First-principles data

Crystal  Space group  Case  Theory  Remark  Result  experimental value
Ca2MgIn6  P-3m1  -  r2SCAN  -  absorptive part of the interband relative permittivity at 3 eV 11; absorptive part of the interband relative permittivity at 5 eV 3.7  -
Y2Fe2BC  Imma  -  LDA  -  N(E) within ~0.4 eV of EF 0.954 states/eV per atom  -
InNHF  P21  -  HSE06+D3  -  theoretical energy band gap 2.9 eV  -
Ba3SrAu  Cm  -  r2SCAN  metallic, and in good metals electrons carry most of the heat  K/μ 1.81; speed of sound (longitudinal) 2.16 km s⁻¹; shear wave velocity 1.22 km s⁻¹; mean acoustic wave velocity 1.35 km s⁻¹; Debye characteristic temperature 109 K; lower limit of lattice thermal conductivity 0.19 W/mK  -
MoCrB2  Amm2  -  r2SCAN  -  ΔEf -0.4 eV atom⁻¹  -
Ga2Al4N5P  P3m1  ε_biax = +2.25% in the (11-20) plane, all other strains zero  r2SCAN  -  min. optical phonon freq. at Γ (imag. as negative) 76.10 cm-1  -
indium orthovanadate  I4_1/a  -  r2SCAN  -  mean clamped-ion dielectric constant 5.313; directionally averaged long-wavelength refractive index 2.305; linear birefringence (e-ray index minus o-ray index) -0.144  -
Cu2O3  Fdd2  at 300 K  r2SCAN  -  phonon thermal conductivity (κph) 27 W/mK; κ_lat without phonon-isotope scattering 28 W/mK; lattice thermal conductivity at a grain size of 100 nm 14 W/mK; thermal diffusivity α (lattice only) 8.8 mm²/s; CV per unit volume 3.11 MJ/(m³ K); heat-capacity-weighted anharmonic phonon linewidth as a percentage of frequency 0.58  -
K3TlPa2Te6  C2/m  -  r2SCAN+rVV10  -  electron effective mass along [010] 7.2 mₑ; electron effective mass at 13° from c* 20 mₑ  -
ZnAlPS  R3m  -  r2SCAN  -  orientationally averaged static dielectric constant ε(0) 9.2; average polar optical phonon (POP) energy 47 meV; mean phonon frequency 32 meV  -
NaPbCrF6  P-31c  -  r2SCAN+U  -  hull distance 13 meV per atom; density 4.90 g/cm3; spin-orbit-corrected formation energy per atom -2.864 eV atom⁻¹  -
Tl3BeF5  I4/mcm  -  HSE06  -  theoretical smallest direct gap 4.78 eV; theoretical band gap including spin-orbit coupling 4.33 eV; theoretical direct gap Eg,dir with spin-orbit coupling included 4.55 eV  -
potassium graphitide  Fddd  -  r2SCAN  -  Eliashberg coupling constant λ 0.43; relative contribution of the three lowest phonon branches to λ 14 %; superconducting transition temperature 1.5 K; Tc (anisotropic) 2.3 K; McMillan Tc 2.5 K; Tc^AD 2.5 K  electron–phonon coupling constant 0.3 (by McMillan's formula, from measured Tc and Debye temperature, Coulomb pseudopotential 0.1 assumed), superconducting temperature 0.14 K
ScVRh4Ga2  P4/mmm  -  r2SCAN with spin–orbit coupling  -  spin magnetization 0.19 T  -
TiNbMoZn  P4mm  -3% uniaxial strain along [001], other dimensions held  HSE06  without LO-TO splitting  maximum zone-center phonon frequency (no LO-TO splitting) 303 cm-1  -
Na6GaAs3  P-1  -  r2SCAN  -  hull distance 0.0 meV per atom; cohesion energy 2.38 eV atom⁻¹; density 2.94 g/cm3  -
Sr3Ta4O12F2  R-3m  W on Ta's site  the study of a defect in HSE06 (with r2SCAN's lattice and size correction)  -  HSE06 defect acceptor level above the VBM 3.96 eV; HSE06 depth of the defect's deepest level from the nearer band edge 1.43 eV; dopant donor level below the CBM (HSE06) 1.43 eV  -
Cs2AuF4  P4/mmm  -  r2SCAN  -  hull distance 39 meV per atom; cohesion energy 3.36 eV atom⁻¹; density 5.03 g/cm3; spin-orbit-corrected formation energy per atom -2.175 eV atom⁻¹  -
Sc2Pt2Zn  Immm  -  r2SCAN  -  real part of the dielectric constant at a wavelength of 633 nm 0.41; imaginary relative permittivity (2nk) at 633 nm 13  -
Hf2Pt2GaSb  I-42d  -  HSE06 with spin–orbit coupling  -  intrinsic a-axis conductivity per unit relaxation time (σa/τ) at T = 600 K 6.6e-05 ×10¹⁸ per Ω m s; intrinsic a-axis conductivity per unit relaxation time (σa/τ) at T = 900 K 0.0062 ×10¹⁸ per Ω m s; relaxation-time-normalized electrical conductivity of the undoped crystal parallel to the c axis at 600 K 5.9e-05 ×10¹⁸ per Ω m s; relaxation-time-normalized electrical conductivity of the undoped crystal parallel to the c axis at 900 K 0.0054 ×10¹⁸ per Ω m s  -
Y4Se3SCl4  Fmm2  -  HSE06+D3  -  highest phonon frequency at q = 0 for the cell used in the calculation 278.3 cm-1; YSCl–YSeCl mixing energy (Pmmn endmembers as reference) 3.616 meV per atom  -
VAsO2Cl  P2_1/m  -  r2SCAN+U  -  average Bader volume of V 11.1 Å^3; average Bader volume of As 15.3 Å^3; average Bader volume of O 12.6 Å^3; average Bader volume of Cl 25.3 Å^3  -
YAg4Al2  I4/mmm  -  r2SCAN  -  density of states at the Fermi energy 0.38 per eV per atom  -
ZrSSe  R-3m  with the lattice vectors of PtSSe  rVV10  -  min. optical phonon freq. at Γ (imag. as negative) 49.27 cm-1  -